{"compound": "diamond cubic tin", "method": "DFT (PBE)", "volume [Å3/atom]": 36.5, "measured": "volume 34.19 Å³/atom (diffraction)"}
{"compound": "orthorhombic Fe2B3O7(OH)", "space_group": "Fmm2", "method": "r2SCAN+U", "volume [Å3/atom]": 7.8}